Rb3MnCl5 in I4/mcm by r2SCAN+U+rVV10 → total magnetic moment per atom 0.00 Bohr magnetons per atom
C6H8FeN8O2S2 in C2/c by r2SCAN+rVV10 → total magnetic moment per atom 0.15 Bohr magnetons per atom
3R-cuprous ferrite by r2SCAN+D4 (remark: in its own antiferromagnetic order) → total magnetic moment per atom 0.00 Bohr magnetons per atom [lab value: saturation moment per atom = 1.25 μB (delafossite, rhombohedral, powder, in a saturating field, 8 K, pulsed-field magnetization)]
KSnMoF6 in P3 by r2SCAN+U → total magnetic moment per atom 0.00 Bohr magnetons per atom
MoCoIr2 in Cmcm by DFT-r2SCAN → total magnetic moment per atom 0.00 Bohr magnetons per atom
manganese orthostannate in Imma by r2SCAN+U → total magnetic moment per atom 0.00 Bohr magnetons per atom [lab value: Mn2SnO4 (spinel, Fd-3m): saturation moment per atom = 0.05 μB]
Li2IrTeSe5 in Cmmm by DFT-r2SCAN → total magnetic moment per atom 0.00 Bohr magnetons per atom
WMoSeS3 in P3m1 by r2SCAN+rVV10 → total magnetic moment per atom 0.00 Bohr magnetons per atom
2H-vanadium disulfide in P63/mmc by DFT (LDA) → total magnetic moment per atom 0.00 Bohr magnetons per atom
FeGa2 in Fddd by DFT-r2SCAN → total magnetic moment per atom 0.00 Bohr magnetons per atom
CoNi2InB in P4/mmm by DFT-r2SCAN → total magnetic moment per atom 0.00 Bohr magnetons per atom
MgNbCo2, (110)-oriented film, about 11 Å thick, with Ga for the outermost Mg by DFT (LDA) → total magnetic moment per atom 0.00 Bohr magnetons per atom